DFT results

* ordered Mg0.25Zn0.75Zr (space group P4/mmm, #123): r2SCAN mean atomic volume 19.1 Å^3/atom
* CaZnBiSb (space group I4/mmm, #139), under biaxial strain of +0.5% in the (100) plane: r2SCAN mean atomic volume 27.1 Å^3/atom
* Li2HgBr4 (space group I-4): r2SCAN+rVV10 mean atomic volume 28.0 Å^3/atom
* MnFe3Pd3Ni (space group Pmm2, #25), at 2 GPa: PET-OMat-S (machine-learned potential) mean atomic volume 12.8 Å^3/atom
* ZrTa6C7 (space group C2/m, #12): PBEsol mean atomic volume 11.2 Å^3/atom
* CuAg4Ga7 (space group P-3m1, #164): r2SCAN mean atomic volume 16.5 Å^3/atom
* Ti2Ta2AlC3 MAX phase: r2SCAN mean atomic volume 12.5 Å^3/atom
* Au2ZnSiTe4 (space group I-42m, #121): PET-OMat-S (machine-learned potential) mean atomic volume 30.3 Å^3/atom
* PbB2ZrO6 (space group R-3, #148), at 4 GPa: r2SCAN mean atomic volume 12.0 Å^3/atom
* nitrogen (N) (space group P63/mmc, #194), at 1 GPa: r2SCAN+D3(BJ) (remark: doubtful: two programs disagree under rVV10) mean atomic volume 18.1 Å^3/atom
* Zr2Ag2Al (space group P4mm, #99): r2SCAN mean atomic volume 19.2 Å^3/atom
* cadmium diphosphide (CdP2) (space group I4122, #98): r2SCAN+rVV10 mean atomic volume 22.1 Å^3/atom; vs measured: CdP2 (Pna21): volume = 23.07 Å³/atom (diffraction)